DFT results

r²SCAN run on Ag3Sn with Cu on 4 of 18 Ag sites and Bi on 1 of 6 Sn sites (remark: it fails the test of stability) finished: volume change on forming from the elements = -5.99 %, heat of formation = 0.0456 eV/atom, energy above competing phases = 0.065 eV/atom
r²SCAN run on Sc2Pt2Zn (P4/mbm) finished: energy above hull = 109 meV/atom, cohesive energy = 5.21 eV/atom, states at Fermi level = 0.69 per eV per atom, unenhanced Sommerfeld coefficient = 8.10 mJ/(mol K²), density = 9.95 g/cm³, formation energy with spin-orbit coupling = -1.007 eV/atom
PBEsol+DMFT run on PdPt2NiGe2(11-20) surface (P3m1), 8.0 Å thin film finished: electronic heat capacity coefficient γ = 7.422 mJ/(mol K²)
r²SCAN run on IrPd5Al6 (Immm) finished: energy above hull = 47 meV/atom, cohesive energy = 5.00 eV/atom, states at Fermi level = 0.35 per eV per atom, unenhanced Sommerfeld coefficient = 10.1 mJ/(mol K²), density = 8.70 g/cm³, formation energy with spin-orbit coupling = -0.890 eV/atom
r²SCAN run on Hf2Ti3Zn3 (Pmmm) finished: energy above hull = 56 meV/atom, cohesive energy = 4.05 eV/atom, states at Fermi level = 0.61 per eV per atom, unenhanced Sommerfeld coefficient = 11.60 mJ/(mol K²), density = 8.43 g/cm³, formation energy with spin-orbit coupling = -0.154 eV/atom
r²SCAN run on TiAl14 (P42/mnm) finished: energy above hull = 103 meV/atom, cohesive energy = 3.68 eV/atom, states at Fermi level = 0.39 per eV per atom, unenhanced Sommerfeld coefficient = 13.8 mJ/(mol K²), density = 2.90 g/cm³
r²SCAN run on La2Cu2Au3 (Cmcm) finished: energy above hull = 43 meV/atom, cohesive energy = 4.30 eV/atom, states at Fermi level = 0.59 per eV per atom, unenhanced Sommerfeld coefficient = 9.80 mJ/(mol K²), density = 10.84 g/cm³, formation energy with spin-orbit coupling = -0.619 eV/atom
PBEsol+DMFT run on CaNi2GaSi (I4mm) finished: electronic heat capacity coefficient γ = 7.900 mJ/(mol K²)
r²SCAN run on Ba5In5O12 (P-1) finished: energy above hull = 76 meV/atom, cohesive energy = 4.78 eV/atom, states at Fermi level = 0.08 per eV per atom, unenhanced Sommerfeld coefficient = 4.0 mJ/(mol K²), density = 6.45 g/cm³
r²SCAN run on La3RuGa (Pnma) finished: energy above hull = 0.0 meV/atom, cohesive energy = 4.67 eV/atom, states at Fermi level = 0.62 per eV per atom, unenhanced Sommerfeld coefficient = 7.30 mJ/(mol K²), density = 6.89 g/cm³
r²SCAN run on BaAl2GeSi (P3m1) finished: energy above hull = 23 meV/atom, cohesive energy = 3.96 eV/atom, states at Fermi level = 0.09 per eV per atom, unenhanced Sommerfeld coefficient = 1.10 mJ/(mol K²), density = 3.95 g/cm³
r²SCAN+rVV10 run on C12H16AgBF4N4O2 (P-4) finished: vibrational entropy (50 K) = 88 J/(mol K), vibrational entropy (100 K) = 212 J/(mol K), vibrational entropy (200 K) = 408 J/(mol K), vibrational entropy (298 K) = 564 J/(mol K), vibrational entropy (600 K) = 936 J/(mol K), vibrational entropy (1000 K) = 1300 J/(mol K)
PBEsol+DMFT run on Cr3Fe2Ni2 (Imm2), pressurized to 15 GPa finished: electronic heat capacity coefficient γ = 29.232 mJ/(mol K²)
r²SCAN run on CrRhPt14 (P4/mmm) finished: energy above hull = 6 meV/atom, cohesive energy = 5.62 eV/atom, states at Fermi level = 1.39 per eV per atom, unenhanced Sommerfeld coefficient = 52.3 mJ/(mol K²), density = 19.85 g/cm³, formation energy with spin-orbit coupling = -0.090 eV/atom
r²SCAN run on UNpZr2N4 (P2/m) finished: energy above hull = 0.0 meV/atom, cohesive energy = 6.84 eV/atom, states at Fermi level = 0.42 per eV per atom, unenhanced Sommerfeld coefficient = 8.00 mJ/(mol K²), density = 11.09 g/cm³, formation energy with spin-orbit coupling = -1.800 eV/atom
r²SCAN run on La6Au2Zn (Immm) finished: energy above hull = 62 meV/atom, cohesive energy = 3.98 eV/atom, states at Fermi level = 1.23 per eV per atom, unenhanced Sommerfeld coefficient = 26.01 mJ/(mol K²), density = 7.67 g/cm³, formation energy with spin-orbit coupling = -0.457 eV/atom
r²SCAN run on CsNa3Li12Ge4O16 (I4/m) finished: isochoric heat capacity (50 K) = 97 J/(mol K), isochoric heat capacity (100 K) = 270 J/(mol K), isochoric heat capacity (200 K) = 529 J/(mol K), isochoric heat capacity (298 K) = 673 J/(mol K), isochoric heat capacity (600 K) = 828 J/(mol K), isochoric heat capacity (1000 K) = 871 J/(mol K)
r²SCAN run on Ta4WRu3 (I4/mmm) finished: energy above hull = 29 meV/atom, cohesive energy = 7.68 eV/atom, states at Fermi level = 0.68 per eV per atom, unenhanced Sommerfeld coefficient = 12.72 mJ/(mol K²), density = 15.75 g/cm³, formation energy with spin-orbit coupling = -0.355 eV/atom
r²SCAN run on ScTaC (Pmmn) finished: energy above hull = 6 meV/atom, cohesive energy = 7.17 eV/atom, states at Fermi level = 0.30 per eV per atom, unenhanced Sommerfeld coefficient = 2.16 mJ/(mol K²), density = 8.53 g/cm³, formation energy with spin-orbit coupling = -0.636 eV/atom
r²SCAN run on Y2IrAl (P21/m) finished: energy above hull = 85 meV/atom, cohesive energy = 5.47 eV/atom, states at Fermi level = 0.71 per eV per atom, unenhanced Sommerfeld coefficient = 6.64 mJ/(mol K²), density = 7.02 g/cm³, formation energy with spin-orbit coupling = -0.722 eV/atom
r²SCAN run on thio-LISICON Li4GeS4 finished: isochoric heat capacity (50 K) = 36.9 J/(mol K), isochoric heat capacity (100 K) = 94.5 J/(mol K), isochoric heat capacity (200 K) = 166.5 J/(mol K), isochoric heat capacity (298 K) = 194.4 J/(mol K), isochoric heat capacity (600 K) = 216.0 J/(mol K), isochoric heat capacity (1000 K) = 221.4 J/(mol K)
r²SCAN+rVV10 run on sulfur dioxide (SO2) (Aea2) finished: isochoric heat capacity (50 K) = 26.4 J/(mol K), isochoric heat capacity (100 K) = 41.4 J/(mol K), isochoric heat capacity (200 K) = 50.4 J/(mol K), isochoric heat capacity (298 K) = 55.2 J/(mol K), isochoric heat capacity (600 K) = 65.4 J/(mol K), isochoric heat capacity (1000 K) = 70.5 J/(mol K)
r²SCAN run on alpha-Ta2C (P-3m1) finished: isochoric heat capacity (50 K) = 12.9 J/(mol K), isochoric heat capacity (100 K) = 33.3 J/(mol K), isochoric heat capacity (200 K) = 50.1 J/(mol K), isochoric heat capacity (298 K) = 59.1 J/(mol K), isochoric heat capacity (600 K) = 69.6 J/(mol K), isochoric heat capacity (1000 K) = 72.9 J/(mol K) [measured: heat capacity 14.6 cal/(mol K)]
PET-OMAD-S (machine-learned potential) run on bismuth oxyselenide (Bi2O2Se) (I4/mmm), pressurized to 10 GPa finished: lowest optical phonon at the zone centre (negative if imaginary) = 79.06 cm⁻¹, mean linear thermal expansion coefficient at 300 K = 11.71 10⁻⁶/K, thermal expansion coefficient across the c axis at 300 K = 4.894 10⁻⁶/K, thermal expansion coefficient along the c axis at 300 K = 25.34 10⁻⁶/K, mean Grüneisen parameter at 300 K = 2.085, heat capacity at constant pressure at 300 K = 112.35 J/(mol K) [measured: Bi2O2Se (I4/mmm) at ambient pressure: linear thermal expansion coefficient 28.2 10⁻⁶/K (along c, 298 to 398 K, X-ray diffraction)]